{"formula": "La₅In₂Te₂ (lanthanum indium telluride)", "sg": "Cmce", "xc": "r2SCAN+rVV10", "In-site Vzz [×10²¹ V/m²]": 7.42, "EFG asymmetry parameter η at the In site": 0.02, "size of the In NMR quadrupolar coupling CQ [MHz]": 138, "highest zero-field quadrupole resonance frequency of the In nuclei [MHz]": 23.1, "Te-site Vzz [×10²¹ V/m²]": -2.37, "EFG asymmetry parameter η at the Te site": 0.58}
{"formula": "Y₃SbO₃", "sg": "C2/m", "xc": "r2SCAN with spin–orbit coupling", "remark": "The undoped crystal's own electrons and holes change the coefficient by 10 μV/K or more up to 10¹⁸ per cm³ at 600 K and up to 10¹⁹ at 900 K, and the second set's often at heavier doping and lower temperature too. Those values hang on the gap, and on giving electrons and holes the same relaxation time. r2SCAN usually makes a gap too narrow. HSE06 gives these bands a gap of 0.95 eV", "number density of carriers of each sign without doping at 600 K [per cm³]": 4.1e+17, "number density of carriers of each sign without doping at 900 K [per cm³]": 6.1e+18}
{"formula": "NaBa₄Ge₃S₁₀Cl", "sg": "P6₃", "xc": "r2SCAN+rVV10", "Na-site Vzz [×10²¹ V/m²]": 0.85, "EFG asymmetry parameter η at the Na site": 0.00, "size of the Na NMR quadrupolar coupling CQ [MHz]": 2.13, "highest zero-field quadrupole resonance frequency of the Na nuclei [MHz]": 1.07, "Ge-site Vzz [×10²¹ V/m²]": -7.78, "EFG asymmetry parameter η at the Ge site": 0.71}
{"formula": "Mn-V-Al compound Mn₂VAl", "sg": "Fm3̄m", "xc": "r²SCAN", "magnetic moment per atom [Bohr magnetons per atom]": 1.04, "experiment": "saturation moment per atom = 0.485 μB (full Heusler, 5 K, magnetisation)"}
{"formula": "Sc-Pt-Au compound Sc₃PtAu₂", "sg": "P4/mmm", "xc": "r²SCAN", "ρλ product along the least favorable axis [×10⁻¹⁶ Ω m²]": 14.1}
{"formula": "FeAl2", "sg": "Fddd", "xc": "r²SCAN", "enthalpy of formation [eV atom⁻¹]": -0.23, "experiment": "FeAl2 (P-1): formation enthalpy = -18.9 kcal/mol (298 K)"}
{"formula": "NaBa₃Eu₃Si₆O₂₀", "sg": "Ama2", "xc": "r²SCAN", "Si 3p orbital occupancy per atom": 0.9, "occupied Si 3p band centre relative to the VBM [eV]": -4.37, "O 2p orbital occupancy per atom": 5.1, "occupied O 2p band centre relative to the VBM [eV]": -2.67}
{"formula": "rhombohedral bismuth triselenide", "sg": "R3̄m", "case": "mobile holes (h⁺)", "xc": "HSE06 with spin–orbit coupling", "Seebeck coefficient S at T = 600 K and doping concentration 1e+19 cm⁻³ [uV/K]": 255, "Seebeck coefficient S at T = 600 K and doping concentration 1e+20 cm⁻³ [uV/K]": 208, "Seebeck coefficient S at T = 600 K and doping concentration 1e+21 cm⁻³ [uV/K]": 89}
{"formula": "Ru3RhAl4", "sg": "I4/mmm", "xc": "r²SCAN", "C_abs/V of a small sphere in water (400–700 nm) [μm²/μm³]": 22, "C_abs/V of a small sphere in water (700–1350 nm) [μm²/μm³]": 8.4}
{"formula": "Ce₃GeN", "sg": "Pm3̄m", "xc": "HSE06", "magnetic moment per atom [Bohr magnetons per atom]": 0.60}
{"formula": "lithium copper pyrophosphate (Li₂CuP₂O₇)", "sg": "C2/c", "case": "absolute temperature 300 K", "xc": "r²SCAN", "volumetric heat capacity at constant volume [MJ/(m³ K)]": 2.19}
{"formula": "CuAu(101) in contact with Ta-terminated TaN(0001) (tungsten carbide structure)", "xc": "r2SCAN+rVV10", "separation work [J/m²]": 4.43, "W_adh (upper limit 2 × metal surface energy) [J/m²]": 2.81, "contact angle θ [°]": 0, "vertical distance across the interface [angstrom]": 2.23}
{"formula": "Y4RuAl12", "sg": "Im-3m", "xc": "r²SCAN", "Y-site Vzz [×10²¹ V/m²]": 2.40, "EFG asymmetry parameter η at the Y site": 0.00, "Ru-site Vzz [×10²¹ V/m²]": 0.00}
{"formula": "CsLiCd₃O₄ (cesium lithium cadmium oxide)", "sg": "Cm", "xc": "r²SCAN", "enthalpy of formation [eV atom⁻¹]": -1.36}
{"formula": "sodium tetrachloromercurate(II) (Na₂HgCl₄)", "sg": "Cmmm", "xc": "r2SCAN+rVV10", "density [g/cm3]": 3.78, "formation energy ΔEcp relative to the most competing phases [meV atom⁻¹]": 12, "atomisation energy per atom [eV atom⁻¹]": 2.76}
{"formula": "wurtzite AlN", "sg": "P63mc", "case": "Zr on Al's site next to a vacancy of N", "xc": "HSE06", "(3+/2+) triple donor level above the valence band [eV]": 0.54, "(3+/2+) triple donor level below the conduction band [eV]": 5.06, "(2+/+) double donor level above the valence band [eV]": 2.69, "(2+/+) double donor level below the conduction band [eV]": 2.91, "(+/0) donor level above the valence band [eV]": 3.29, "(+/0) donor level below the conduction band [eV]": 2.31}
{"formula": "Rb2SrSn2S4", "sg": "C2/m", "case": "+2% biaxial strain in the (001) plane, other dimensions held", "xc": "WC", "theoretical energy gap [eV]": 0.85}
{"formula": "Nb₃Co₆Si₂ (niobium cobalt silicide)", "sg": "Im3̄m", "xc": "r²SCAN", "elastic stiffness C11 [GPa]": 333, "elastic stiffness C12 [GPa]": 140, "elastic stiffness C44 [GPa]": 162}
{"formula": "Li2SrGeS4", "sg": "I-42m", "case": "at 300 K", "xc": "r²SCAN", "50% thermal conductivity accumulation frequency at 100 nm grain size [cm-1]": 69, "90% thermal conductivity accumulation frequency at 100 nm grain size [cm-1]": 190}
{"formula": "3R-molybdenum ditelluride", "sg": "R3m", "case": "absolute temperature 300 K", "xc": "r2SCAN+rVV10", "a-axis phonon thermal conductivity κph [W m⁻¹ K⁻¹]": 26, "lattice thermal conductivity along the b axis [W m⁻¹ K⁻¹]": 26, "c-axis lattice thermal conductivity [W m⁻¹ K⁻¹]": 2.0, "experiment": "MoTe2 (P63/mmc): thermal conductivity = 19 W/(m K) (single crystal, in the basal plane, 300 K, beam-offset TDTR), thermal conductivity = 2.5 W/(m K) (single crystal, along c, 300 K, TDTR)"}
{"formula": "SmCH", "sg": "C2/m", "xc": "r²SCAN", "C_abs/V of a small sphere in water (400–700 nm) [μm²/μm³]": 39, "C_abs/V of a small sphere in water (700–1350 nm) [μm²/μm³]": 9.3}
{"formula": "Rb₂Cd₃SnP₄ (rubidium cadmium tin phosphide)", "sg": "Cm", "xc": "HSE06", "theoretical energy gap [eV]": 0.12}
{"formula": "Er-Cd compound ErCd₃", "sg": "Cmcm", "xc": "r²SCAN", "interband ε2 at 0.5 eV": 62, "interband ε2 at 0.75 eV": 46, "interband ε2 at 1 eV": 32, "interband ε2 at 1.25 eV": 30, "interband ε2 at 1.5 eV": 24, "interband ε2 at 2 eV": 15}
{"formula": "TaNbV10", "sg": "C2/m", "xc": "PET-OMAD-S (machine-learned potential)", "polycrystalline shear modulus in the Voigt-Reuss-Hill approximation [GPa]": 19.93, "polycrystalline Young's modulus (Hill) [GPa]": 57.45, "highest Γ-point phonon frequency of the simulation cell [cm-1]": 272.0, "mixing energy relative to NbV₅ and TaV₅ in the Cmmm structure [meV atom⁻¹]": 0.716, "polycrystalline Poisson's ratio ν (Hill average)": 0.442, "longitudinal wave velocity of the polycrystalline aggregate [km/s]": 4.913}